r2SCAN run on Ti4NH3 [Cmmm] finished: ρ = 4.69 g cm⁻³, signed distance to the hull of all other phases (positive above) = 64 meV/atom, energy of cohesion = 4.61 eV atom⁻¹, N(E_F) = 0.70 per eV per atom
PBE run on cubic PbI₂ [Fm3̄m] finished: ρ = 6.06 g cm⁻³, signed distance to the hull of all other phases (positive above) = 121 meV/atom, energy of cohesion = 2.41 eV atom⁻¹; vs experiment: PbI2 (P-3m1): density = 6.16 g/cm³ (specific gravity), cohesive energy = 139.7 kcal/mol
MACE-MPA-0 (machine-learned potential) run on monoclinic Re₃MoSb₂S₄ [Pm] finished: aggregate shear-wave velocity V_S = 2.200 km s⁻¹, elastic Debye temperature θ_D = 273.6 K
PBEsol run on hexagonal YZnAl [P6₃mc] finished: ρ_ph(300 K) along the most conductive axis = 14.13 μΩ·cm, resistivity anisotropy ρ_max/ρ_min = 3.81, phonon-limited electrical resistivity at 77 K from the Ziman formula = 2.67 μΩ·cm, temperature coefficient of resistivity (TCR) due to electron-phonon scattering at room temperature = 0.37 % per K, Drude relaxation time at room temperature = 38.1 fs, DFT-PBEsol intraband plasma frequency = 2.62 eV
r²SCAN+U run on tetragonal KMnF₃ [I4/mcm] finished: ρ = 3.43 g cm⁻³, signed distance to the hull of all other phases (positive above) = -30 meV/atom; vs experiment: KMnF3 (perovskite, Pm-3m): density = 3.42 g/cm³
r²SCAN+rVV10, from the optical spectrum run on perovskite-type LuRh₃B finished: Drude plasma frequency = 3.65 eV
r2SCAN run on orthorhombic Sr₂CrO₃ [Immm] finished: net magnetization = 0.00 Bohr magnetons per atom
PBEsol run on rhombohedral Sc₂InGaN₄ [R3̄m] finished: frequency of the lowest Γ-point optical mode (negative values denote imaginary frequencies) = 90.90 1/cm, directionally averaged lattice thermal conductivity κ_L at room temperature = 6.759 W/(m·K), in-plane (⊥ c) lattice thermal conductivity at room temperature = 7.920 W/(m·K), κ_ph ∥ c at room temperature = 4.437 W/(m·K), κ_l,avg (300 K, no isotope scattering) = 6.778 W/(m·K)
PET-OMat-S (machine-learned potential) run on cubic W₃Nb [Pm3̄m] (remark: doubtful: the cell is unstable against strain in DFT) finished: elastic modulus C11 = 34.43 GPa, elastic modulus C12 = 349.9 GPa, elastic modulus C44 = -78.75 GPa
PBE run on WMoTe₄, nanosheet finished: electron affinity = 3.72 eV
r2SCAN run on rhombohedral K₄Au₇Sn₂ [R3̄m] finished: net magnetization = 0.00 Bohr magnetons per atom
r2SCAN run on cubic YPt₂In [Fm3̄m] finished: net magnetization = 0.00 Bohr magnetons per atom
r2SCAN run on LaBiMgO3(TeO3) [R3] finished: ρ = 6.36 g cm⁻³, energy of cohesion = 4.84 eV atom⁻¹
r2SCAN run on monoclinic RuOF₃ [Cc] finished: calculated minimum vertical gap between the valence and conduction bands = 0.98 eV
r²SCAN+rVV10 run on tetragonal CsBF₄ [I4₁/amd] finished: V/N = 18.8 Å³ per atom; vs experiment: CsBF4 (Pnma): volume = 18.12 Å³/atom (diffraction)
PBEsol run on Ga₂SeS, nanosheet finished: frequency of the lowest Γ-point optical mode (negative values denote imaginary frequencies) = 102.6 1/cm